Simulation summary

Within r2SCAN+rVV10, the silver niobium sulfide AgNbS<sub>3</sub> in P-1, no. 2 is found to have an elastic stiffness C11 of 199 GPa, an elastic stiffness C12 of 27.3 GPa, an elastic stiffness C13 of 25.0 GPa, an elastic stiffness C22 of 103 GPa, an elastic stiffness C23 of 19.3 GPa and an elastic stiffness C33 of 42.6 GPa. Within HSE06 hybrid DFT, Ti substituting for Zr in Hf2Zr2Al3 in P6/mmm (1 in 12) is found to have an average DOS within approximately ±0.4 eV of the Fermi level of 0.411 states/eV per atom. GeSi<sub>3</sub> in C2/m, no. 12 was studied in PET-OMat-S (machine-learned potential) (remark: without LO-TO splitting), where its highest phonon wavenumber at q = 0 (without LO–TO splitting) equals 493 cm^-1. Experimentally, Si0.75Ge0.25 (diamond-type random alloy, Fd-3m) has a highest zone-centre phonon of 502 cm⁻¹ (film, 300 K, Raman scattering). the strontium magnesium antimonide SrMg<sub>2</sub>Sb<sub>2</sub> in P-3m1, no. 164 was studied in DFT (PBEsol), where its cell volume per atom equals 29.7 Å3/atom. Experiment gives it a volume of 29.96 Å³/atom (diffraction). Within r2SCAN+U+rVV10, the zinc vanadium oxide Zn<sub>3</sub>VO<sub>5</sub> in P-1, no. 2 is found to have a cell volume per atom of 11.7 Å3/atom. Within DD-r2SCANH, the barium tin lead oxide Ba<sub>2</sub>SnPbO<sub>6</sub> in C2/m, no. 12 is found to have a calculated min. direct gap of 1.947 eV. Within r2SCAN meta-GGA, the potassium cadmium iridium oxide K<sub>2</sub>Cd<sub>2</sub>IrO<sub>6</sub> in C2/m, no. 12 is found to have an electron effective mass of 1.50 m_0. Within r2SCAN+rVV10, P42/mnm CoGa3(100) on Amm2 BaTiO3(100) (remark: this method failed a lab check: work of separation) is found to have a work of separation W<sub>sep</sub> of 1.68 J/m^2. Within r2SCAN+rVV10 with HSE06 band edges, BaTiO<sub>3</sub>(100) [Amm2] covered by InSe(0001) [P-6m2] is found to have a ΔE<sub>v</sub> (InSe relative to BaTiO<sub>3</sub>) of 1.72 eV and a ΔE<sub>c</sub> (InSe relative to BaTiO<sub>3</sub>) of -0.69 eV. Within r2SCAN+rVV10, a-(SnO<sub>2</sub>)<sub>0.497</sub>(ZnO)<sub>0.32</sub>(Al<sub>2</sub>O<sub>3</sub>)<sub>0.148</sub>(Ga<sub>2</sub>O<sub>3</sub>)<sub>0.036</sub> (remark: a learned potential made the glass) is found to have a Cahill–Pohl κ<sub>min</sub> at 300 K of 1.0 W/m·K, a Cahill minimum lattice thermal conductivity κ<sub>min</sub> at high temperature of 1.2 W/m·K, a longitudinal sound velocity of 5.44 km/s and a transverse elastic wave velocity of 2.90 km/s. MgSb<sub>2</sub>O<sub>6</sub> in P4<sub>2</sub>/mnm, no. 136 was studied in r2SCAN meta-GGA, where its E_above_hull equals 0.0 meV/atom, its crystal binding energy relative to isolated atoms equals 4.60 eV per atom, its ρ equals 5.99 g/cm3 and its SOC-corrected formation energy equals -1.945 eV per atom. Measurements on it find a density of 5.7 g/cm³ (bystromite, natural mineral) and a formation enthalpy of -1733 kJ/mol (at 298 K, from the Gibbs energy and entropy). Within HSE06 hybrid DFT, Ag2Sn3Te4 in C2/m is found to have a calculated band gap of 0.40 eV.